Sr2Al7 (P-3m1); DFT (r2SCAN) (remark: metallic, and in good metals electrons carry most of the heat); Pugh's ductility index (B/G) 1.49; longitudinal wave speed c_L 5.91 km/s; v_t 3.52 km/s; mean sound velocity v_m 3.90 km/s; characteristic Debye temperature Θ 415 K; κ_min 0.92 W/(m K)
Ni2CuAl3 (Cmmm), at a pressure of 10 GPa; DFT (PBEsol); near-Fermi-level density of states (DOS, window half-width ≈ 0.2 eV) 0.257 states/eV per atom
CaFe3N3 (P2_1/m); DFT (r2SCAN); C11 220 GPa; C12 60.4 GPa; C13 63.4 GPa; C22 206 GPa; C23 47.8 GPa; C33 170 GPa
PdSnSe3 (C2/m); r2SCAN+rVV10; volumetric mass density 5.80 g cm⁻³; energy above the convex hull of competing phases 46 meV atom⁻¹; atomisation energy per atom 3.58 eV atom⁻¹
D019 WIr3 (P63/mmc); AM05; atomic volume 14.2 A^3/atom [experiment: volume = 14.35 Å³/atom (diffraction)]
Na2YOsO6 (P2_1/c); DFT (r2SCAN); mean Na Bader volume 8.3 Å^3; mean Y Bader volume 12.4 Å^3; mean Os Bader volume 9.3 Å^3; mean O Bader volume 14.5 Å^3
SrCuH3 (Cmc2_1), at a pressure of 5 GPa; DFT (PBEsol); lowest zone-centre optic mode frequency (negative when imaginary) 111.6 cm⁻¹
Zr12Ti3MnRu8O4 (R-3m); DFT (r2SCAN); volumetric mass density 8.07 g cm⁻³; energy above the convex hull of competing phases 46 meV atom⁻¹; atomisation energy per atom 6.50 eV atom⁻¹; total DOS at the Fermi energy 0.59 per eV per atom